Calculated properties

Within r2SCAN meta-GGA, Zr3NiIr2InGa2 (Amm2, no. 38) is found to have a resistivity × MFP, worst axis of 70.8 ×10⁻¹⁶ Ω m².
B2P2N2Br4Cl6 (Cmce) was studied in r2SCAN+rVV10, where its mean B Bader volume equals 2.8 Å3, its mean P Bader volume equals 5.2 Å3, its mean N Bader volume equals 14.5 Å3, its mean Br Bader volume equals 38.4 Å3 and its mean Cl Bader volume equals 30.9 Å3.
Within r2SCAN+rVV10 shifted to the HSE06 gap, Cs3HoSc2Te6 (C2/m, no. 12) is found to have a refractive index n for 589 nm light polarised normal to (001) of 2.74, a refractive index for 589 nm light polarised parallel to the b-axis of 3.12 and a refractive index for 589 nm light polarised parallel to the a-axis of 3.12.
CaNi9Zn2 (P4/mbm, no. 127) was studied in r2SCAN meta-GGA, where its Bader partial charge averaged over Ca sites equals 1.36 e, its Bader partial charge averaged over Ni sites equals -0.21 e and its Bader partial charge averaged over Zn sites equals 0.27 e.
Within r2SCAN+rVV10, CuS2O6F2 (copper(II) fluorosulfate) (P-1, no. 2) is found to have a Pugh's ratio B/G of 1.44, a P-wave velocity VP of 3.88 km/s, a vt of 2.33 km/s, a Debye velocity of 2.58 km/s, a θ_Debye of 329 K and a theoretical minimum κL of 0.87 W/mK.
Bi2Al4O9 (Pbam, no. 55) was studied in r2SCAN meta-GGA, where its axial thermal expansivity (1/a)(da/dT) at 300 K equals 1.7 ppm/K, its b-axis CTE at 300 K equals 7.0 ppm/K and its coefficient of thermal expansion (CTE) in the c direction at 300 K equals 4.8 ppm/K.
Ca2ZnAsN (P21/m, no. 11) was studied in r2SCAN meta-GGA, where its total (electronic + ionic) dielectric constant equals 16.7.
Within r2SCAN meta-GGA, InAuI2 (C2/m, no. 12) is found to have a wavenumber of the lowest-lying optical phonon at the Brillouin zone centre (negative if imaginary) of 14.44 cm^-1, a mean electronic dielectric constant ε∞ of 7.492 and a direction-averaged n(0) of 2.737.
A vacant O site in Lu3Ga5O12 (LuGG) (Ia-3d, no. 230) was studied in r2SCAN with HSE06 band edges (remark: further charges may be stable), where its ZPL (h⁺ capture at q = +1) equals 2.70 eV, its structural relaxation energy after a defect of charge +1 captures a hole equals 1.31 eV, its average vibrational quantum for hole capture by a center of charge +1 equals 42 meV, its lower bound to the Huang-Rhys S factor for hole capture at a centre in charge state +1 equals 31.0, its classical energy barrier for hole capture by multiphonon emission at charge +1 equals 0.37 eV and its emission peak energy for radiative hole capture in charge state +1 equals 1.39 eV.
Within HSE12s+SOC, LuCuO3 (Pnma, no. 62) is found to have a theoretical band gap Eg of 2.08 eV.
Within r2SCAN + spin-orbit coupling, electrons in Sc11Nb3O24 (P1) (remark: The electrons are so heavy that they may hop rather than move in bands, which the calculation assumes) is found to have a thermopower at 600 K for a doping level of 1e+18 cm⁻³ of -759 μV K⁻¹, a thermopower at 600 K for a doping level of 1e+19 cm⁻³ of -560 μV K⁻¹, a thermopower at 600 K for a doping level of 1e+20 cm⁻³ of -362 μV K⁻¹ and a thermopower at 600 K for a doping level of 1e+21 cm⁻³ of -161 μV K⁻¹.
TlEu(CO3)2 (C2/c, no. 15) was studied in r2SCAN shifted to the HSE06 gap, where its index of refraction along c at a wavelength of 589 nm equals 1.88, its refractive index at 589 nm normal to the bc plane equals 2.27 and its refractive index for 589 nm light polarised parallel to the b-axis equals 2.46.
Within r2SCAN shifted to the HSE06 gap, Na2MgZn2Se4 (C2/m, no. 12) is found to have a theoretical blueshift of the absorption onset from the bandgap of 0.32 eV, a direct absorption onset at α = 10 μm⁻¹ of 3.91 eV, a coefficient of direct absorption for 589 nm light of 0.00 per μm and a photovoltaic efficiency limit of a 0.5 μm film from direct optical transitions of 8.2 %.
Within r2SCAN meta-GGA, Ba3DyPu2O9 (P-3m1, no. 164) is found to have a μ_net without 4f moments of 0.00 μB per formula unit.
A vacant Zn site in wurtzite zinc monosulfide (P63mc, no. 186) was studied in HSE06 hybrid DFT (remark: further charges may be stable), where its (0/2+) CTL above the VBM equals 0.62 eV, its (0/2+) CTL below the CBM equals 2.81 eV, its (1-/0) CTL above the VBM equals 0.88 eV, its (1-/0) CTL below the CBM equals 2.56 eV, its (2-/1-) CTL above the VBM equals 1.03 eV and its (2-/1-) CTL below the CBM equals 2.40 eV.
N-site As (site 2 of 2) in orthorhombic beryllium silicon nitride (1 in 32) was studied in HSE06 hybrid DFT, where its theoretical largest spacing between adjacent energy levels near the Fermi level equals 4.862 eV and its theoretical occupied-unoccupied gap equals 4.862 eV.
Within r2SCAN+rVV10, vacancy-ordered double perovskite rubidium hexabromotitanate(IV) is found to have a number of electrons in occupied 4p states per Rb atom of 6.0, an occupied Rb 4p band center relative to the valence band maximum of -9.40 eV, a number of electrons in occupied 3d states per Ti atom of 2.5, a number of electrons in occupied 4p states per Br atom of 5.5 and an occupied Br 4p band center relative to the valence band maximum of -1.62 eV.
Within r2SCAN meta-GGA, GaSb (R-3m) is found to have a heat of formation of -0.15 eV per atom. As measured, GaSb (F-43m) has a formation enthalpy of -0.217 eV per atom.
BaVOF4 (Pca21, no. 29) was studied in r2SCAN+U, where its mean V spin magnetic moment including the spin polarization it induces equals 1 μ_B.
Within r2SCAN on a learned potential's paths, S vacancy (Va_{S}) diffusion in Sc6SbS4 (Cmcm, no. 63) (path: the easiest) is found to have a migration barrier of 2.43 eV.
Within r2SCAN meta-GGA, TiV5C3 (R3, no. 146) is found to have a mass per unit volume of 5.626 g/cc, a mean NN distance of 2.024 Å, a cell parameter a of 5.027 Å, a lattice constant c of 13.70 Å and an avg. NN distance at the V site (3 neighbors) of 2.021 Å.
Within HSE06 hybrid DFT, Mo2BC (Cmcm) is found to have a bulk modulus K of 356 GPa.
Within r2SCAN meta-GGA, Ca3LaIr (C2/m, no. 12) is found to have an absorption cross section per unit volume of a small sphere in water from 400 to 700 nm of 33 μm²/μm³ and an absorption cross section per unit volume of a small sphere in water from 700 to 1350 nm of 7.6 μm²/μm³.
ordered Y2Hf1.5Ti1.5O9 (Cm, no. 8) was studied in r2SCAN+rVV10 (remark: doubtful), where its conduction-band effective mass equals 1.25 m_e.
Within r2SCAN meta-GGA, CoIr3 (R-3m, no. 166) is found to have a net magnetization of 0.49 μ_B/atom.
Within DFT (PBEsol), tetragonal yttrium orthoniobate (I41/a, no. 88) (+0.75% uniaxial strain along [001]) is found to have a total (electronic + ionic) dielectric constant of 20.6.
Within HSE06@PBE, the (001) surface of SnO2 (Fd-3m) (11.2 Å film) is found to have a theoretical smallest valence-to-conduction band gap at the same k-point of 2.650 eV. As measured, SnO2 (P42/mnm) has a band gap of 3.6 eV (n-type).
Ca2Au6In (P-3m1, no. 164) was studied in r2SCAN meta-GGA, where its N(EF) including spin-orbit coupling equals 0.30 per eV per atom.
Within HSE06 hybrid DFT, MnZn12 (Im-3, no. 204) is found to have a net magnetization of 0.31 μ_B/atom.
Within r2SCAN meta-GGA, Mg2Zn3Al2 (C2/m) is found to have a lightness (L*) of 93, a colour parameter a* of -2, a CIELAB yellow-blue coordinate b* of -2 and a CIE 1976 a,b chroma of 3.
SbI3Br2Cl6 (P-1) (at 3 GPa) was studied in rVV10, where its volume per atom equals 27.8 Å3/atom.
Al2B3N5 (I-4m2, no. 119) was studied in MACE-MPA-0 (machine-learned potential), where its heat of formation equals -1.05 eV per atom.